DFT results

formula & symmetry & system & theory & remark & result & lab value \\
\hline
InPO$_{3}$ & P-42$_{1}$c & - & r2SCAN+rVV10 shifted to the HSE06 gap & - & E$_{onset}$ (direct absorption, α = 1/μm) 2.99 eV; calculated onset energy in excess of the band gap E$_{g}$ 0.09 eV; E$_{onset}$ (direct absorption, α = 10/μm) 3.59 eV; direct optical absorption coefficient α at λ = 589 nm 0.00 per μm; ideal solar cell efficiency η (thickness L = 0.5 μm, direct absorption) 4.4 % & - \\
SrHfAs$_{2}$ & R-3m & - & r²SCAN & - & calculated band gap 0.0 eV & - \\
Cs$_{2}$NaGaCl$_{6}$ & P-3m1 & - & r2SCAN+rVV10 shifted to the HSE06 gap & - & E$_{onset}$ (direct absorption, α = 1/μm) 5.08 eV; calculated onset energy in excess of the band gap E$_{g}$ 0.27 eV; E$_{onset}$ (direct absorption, α = 10/μm) 5.67 eV; direct optical absorption coefficient α at λ = 589 nm 0.00 per μm; ideal solar cell efficiency η (thickness L = 0.5 μm, direct absorption) 0.0 % & - \\
SrScO(AsO4) & C2/c & - & r²SCAN & - & mean on-site interatomic force constant (IFC) for Sr 117 N/m; mean on-site interatomic force constant (IFC) for Sc 250 N/m; mean on-site interatomic force constant (IFC) for As 780 N/m; mean on-site interatomic force constant (IFC) for O 238 N/m & - \\
C$_{9}$H$_{7}$ClN$_{2}$S$_{2}$ & P2$_{1}$ & - & r2SCAN+rVV10 & - & S 3p orbital occupancy per atom 3.8; occupied S 3p band centre relative to the VBM -3.81 eV; Cl 3p orbital occupancy per atom 5.0; occupied Cl 3p band centre relative to the VBM -4.35 eV & - \\
Mg$_{4}$Te$_{3}$Se & P-4m2 & - & r2SCAN+rVV10 and r2SCAN & - & position of the strongest infrared absorption band 254 cm^-1; integrated molar absorption coefficient of the strongest IR band 1036 km/mol; combined IR intensity of all vibrational modes 2153 km/mol; largest ω$_{LO}$ among the polar modes 305 cm^-1 & - \\
Ca3Ni8In4 & P63mc & - & r²SCAN & - & lightness (L*) 82; CIELAB a* 0.00; CIELAB b* (+ yellow, − blue) 4; C* (CIELAB color) 4 & - \\
CuZnW$_{2}$O$_{8}$ & P1 & temperature: 600 K & r²SCAN & - & median heat-carrier MFP 9.1 nm; median speed of heat-carrying phonons 2.5 km s⁻¹; τ$_{median}$ of heat-conducting phonons 3.4 ps & - \\
NbAu2 & P6/mmm & at 300 K & r²SCAN & These force constants put the top of the spectrum at 198 cm⁻¹, where frozen waves give 189, so the fit is doubtful; metallic, and in good metals electrons carry most of the heat; the lattice part leaves out scattering by electrons, so may be too high & Wiedemann-Franz electronic thermal conductivity κ$_{el}$ at room temperature in PBEsol with spin-orbit coupling 53 W m⁻¹ K⁻¹; a-axis lattice thermal conductivity 5.6 W m⁻¹ K⁻¹; lattice thermal conductivity along the b axis 5.6 W m⁻¹ K⁻¹; lattice thermal conductivity along [001] 24 W m⁻¹ K⁻¹ & - \\
RuP4 & C2221 & - & HSE06 & - & mean atomic volume 15 A^3/atom & RuP4 (P-1): volume 15.44 Å³/atom (diffraction) \\
PbCl2-type thorium(IV) sulfide & Pnma & temperature: 300 K & r²SCAN & - & lattice thermal conductivity along the a axis within a single 100 nm grain 1.9 W m⁻¹ K⁻¹; lattice contribution to the thermal conductivity along b within one grain of size 100 nm 2.1 W m⁻¹ K⁻¹; single-grain lattice thermal conductivity κ$_{l}$ (c axis, 100 nm grain) 1.6 W m⁻¹ K⁻¹ & - \\
FeB-type titanium monosilicide & - & ε$_{biax}$ = -0.5% in the (001) plane & PBEsol+DMFT & - & calculated band gap 0.0 eV & unstrained TiSi (Pnma): band gap 0 eV (metallic, no gap) \\
NaPuWMoO$_{8}$ & I-4 & - & r2SCAN+U & - & calculated band gap 1.5 eV & - \\
Ca2LaUS6 & R3 & - & r2SCAN+rVV10 & - & magnitude of the spin contribution to the uranium magnetic moment in the presence of SOC 1.10 Bohr magnetons & - \\
GaAl$_{3}$N$_{3}$As & Pm & - & r²SCAN & - & lowest Γ-point phonon frequency excluding acoustic modes (imaginary reported as negative) 94.09 cm^-1 & - \\
niggliite (PtSn) & - & ε$_{biax}$ = +1.6% in the (11-20) plane & PBEsol & - & near-Fermi-level density of states (DOS, window half-width ≈ 0.2 eV) 0.381 states/eV per atom; Fermi-surface average of v$_{F}$ 9.356 10⁵ m/s; total energy per atom referenced to zero strain 5.980 meV atom⁻¹; half-trace of the in-plane stress tensor (compression negative) 2.904 GPa & - \\
palladium(II) fluoride & P2$_{1}$/c & - & r2SCAN+rVV10 & - & mean Bader effective charge Q$_{B}$ of Pd 1.18 e; mean Bader effective charge Q$_{B}$ of F -0.59 e & - \\
BaGdCo$_{2}$O$_{5}$ & P4/mmm & (100) surface plane, outermost layer Co$_{2}$O$_{3}$, subsurface BaGdO$_{2}$ & r²SCAN & - & vacuum work function 5.1 eV & - \\
Na3AlF6 & Immm & - & r²SCAN & - & mean Na Bader volume 8.9 Å³; mean Al Bader volume 2.9 Å³; mean F Bader volume 15.5 Å³ & - \\
La3Sc(BO3)4 & P-1 & - & r²SCAN & - & magnetic moment per atom 0.0 μ_B/atom & - \\
PtSeS & P3m1 & - & r2SCAN+D4 & - & exfoliation energy 21.4 meV/Å^2; single-layer E$_{vac}$ − E$_{VBM}$ (E$_{vac}$ − E$_{F}$ for a metal) 6.273 eV; areal magnetization of an isolated monolayer 0 μB per nm²; calculated monolayer E$_{g}$,dir − E$_{g}$ 0.12 eV; calculated ΔE$_{g}$ (free-standing 1L − bulk) 1.41 eV & - \\
Ba3TeO6 & R-3 & - & r²SCAN & - & mean Ba Bader volume 23.9 Å³; mean Te Bader volume 8.5 Å³; mean O Bader volume 15.1 Å³ & - \\
TlCuPO$_{4}$ & C2/c & - & r²SCAN & - & hole mass along an axis tilted 9° from [101] 2.1 m₀; b-axis hole mass m$_{h}$,b 4.9 m₀; hole effective mass at 27° from the a axis 9.7 m₀ & - \\
Sr$_{2}$Mg$_{2}$As$_{3}$ & C2/m & - & r2SCAN+rVV10 & - & mean Sr Bader volume 19.9 Å³; mean Mg Bader volume 7.0 Å³; mean As Bader volume 42.1 Å³ & - \\
PdP$_{2}$S$_{6}$ & C2 & - & HSE06 & - & high-frequency relative permittivity 8.91; real part of the refractive index 2.98; linear birefringence 0.953; reflectance in the transparent region below the gap 0.248; electronic polarizability α$_{e}$ 32.5 Å³ per formula unit & - \\
Li2PbSiSe3S & Cm & - & r²SCAN & - & mean atomic volume 23 A^3/atom & - \\
Li$_{2}$CuF$_{4}$ & P4$_{1}$22 & - & HSE06 & - & calculated band gap 5.0 eV & - \\
L12 LuAl$_{3}$ & - & n-type conduction & HSE06 + SOC & - & absolute Seebeck coefficient S(T = 600 K) at doping level N = 1e+18 cm⁻³ 1 μV K⁻¹; absolute Seebeck coefficient S(T = 600 K) at doping level N = 1e+19 cm⁻³ 1 μV K⁻¹; absolute Seebeck coefficient S(T = 600 K) at doping level N = 1e+20 cm⁻³ 1 μV K⁻¹; absolute Seebeck coefficient S(T = 600 K) at doping level N = 1e+21 cm⁻³ 1 μV K⁻¹ & - \\
MgPtCuIn & F-43m & - & r²SCAN & - & Pt 5d PDOS at E$_{F}$ (states/eV/Pt atom) 0.22; Cu 3d PDOS at E$_{F}$ (states/eV/Cu atom) 0.073; In 5s PDOS at E$_{F}$ (states/eV/In atom) 0.081; In 5p PDOS at E$_{F}$ (states/eV/In atom) 0.45 & - \\
ordered Hf$_{0.5}$Zr$_{0.5}$O$_{2}$ & P-4m2 & n-type conduction & r2SCAN + SOC & - & absolute Seebeck coefficient S(T = 600 K) at doping level N = 1e+18 cm⁻³ -643 μV K⁻¹; absolute Seebeck coefficient S(T = 600 K) at doping level N = 1e+19 cm⁻³ -446 μV K⁻¹; absolute Seebeck coefficient S(T = 600 K) at doping level N = 1e+20 cm⁻³ -263 μV K⁻¹; absolute Seebeck coefficient S(T = 600 K) at doping level N = 1e+21 cm⁻³ -144 μV K⁻¹ & - \\
Ag5GeO4 & P21/c & (10-2) surface & r²SCAN & - & surface ionization potential 5.8 eV & - \\
Ru(HF$_{2}$)F$_{4}$ & P-1 & - & r2SCAN+rVV10 & - & energy above the ground-state hull 24 meV atom⁻¹; cohesive energy per atom 3.64 eV per atom; crystallographic density D$_{x}$ 3.86 g/cc & - \\